Simulation summary

## Th₂InLiN₄ in No. 65
r2SCAN meta-GGA results
magnetic moment per atom: 0.0 μB per atom

## Ag₂S in No. 63
PET-OMAD-S (machine-learned potential) results
average volume per atom: 19 Å³/atom
experiment: Ag2S (P21/c): volume 18.90 Å³/atom (diffraction)

## SrFe2OSe2 in Pmmn
r2SCAN meta-GGA results
average spin moment m_s per Fe site including the moments it induces: 4 μ_B

## CuSrSb in No. 194, Cu-site vacancy (VCu), growth conditions most conducive to defect formation
r2SCAN+rVV10 with HSE06 band edges results
remark: Its formation energy is below zero at every Fermi level, so either the crystal takes up this defect in bulk, or a competing phase that would limit it isn't listed
formation energy in the 0 charge state with the Fermi level at the valence band maximum: -0.11 eV
formation energy in the -1 charge state with the Fermi level at the valence band maximum: -0.10 eV

## Zn₆Sr₅Ba in No. 65
r2SCAN meta-GGA results
average volume per atom: 30 Å³/atom

## rock salt BiHo
r2SCAN + spin-orbit coupling results
remark: The undoped crystal's own electrons and holes change the coefficient by 10 μV/K or more up to 10²¹ per cm³ at 300 K, up to 10²¹ at 600 K and up to 10²¹ at 900 K, and the second set's often at heavier doping and lower temperature too. Those values, of which some even have their sign reversed, hang on the overlap, and on giving electrons and holes the same relaxation time. r2SCAN can close a real gap. In the DFT code and without spin-orbit coupling, HSE06 gives these bands no gap
Seebeck coefficient S of the undoped material at room temperature: -6 μV K⁻¹
Seebeck coefficient S of the undoped material at 600 K: -12 μV K⁻¹
Seebeck coefficient S of the undoped material at 900 K: -17 μV K⁻¹

## Pd4S0.75Se0.25 in P-421c, random alloy
r2SCAN meta-GGA results
mean separation between nearest-neighbor palladium and sulfur atoms: 2.42 Å
mean separation between nearest-neighbor palladium and selenium atoms: 2.49 Å

## CoGe2 in Pnnm
HSE12s results
calculated band gap: 0.0 eV
experiment: CoGe2 (phase not stated): band gap 0 eV (metallic, no gap)

## CoMn₂Fe₃P₆O₂₄ in No. 1
r2SCAN+U results
valence-band effective DOS at room temperature: 2.4e+20 per cm³
valence-band separation E_v1 − E_v2 within the VBM spin channel: 0.05 eV
energy separation between the spin-up and spin-down valence-band maxima: 0.01 eV

## RbBrF₂ in No. 166
r2SCAN meta-GGA results
calculated band gap: 3.4 eV

## Pm-3m Ca3PN(110) on F-43m GaAs(110)
r2SCAN+rVV10 results
W_sep: 0.715 J/m^2
shortest distance across the interface: 2.91 Å

## Ga₂Au₂ZrSc in No. 187
r2SCAN meta-GGA results
λ_dip (reflectance): 400 nm
reflectance at the dip: 43 %

## MoTaN in No. 129, gallium dissolved at low concentration
r2SCAN meta-GGA results
remark: it replaces Ta
solution energy referenced to the solute chemical potential at saturation: 1.83 eV
volume change: 0.5 Å³ per solute atom

## Na4CuPu3S8 in R-3m
r2SCAN meta-GGA results
average volume per atom: 22 Å³/atom

## MnSc2NpO8 in Cmmm
HSE06 hybrid DFT results
calculated E_g^dir: 2.84 eV

## Si₃Ge₇ in No. 160, biaxially strained by -2% in the (0001) plane
r2SCAN meta-GGA results
elastic strain energy: 11.31 meV atom⁻¹
mean in-plane stress σ_∥ (positive = tensile): -4.281 GPa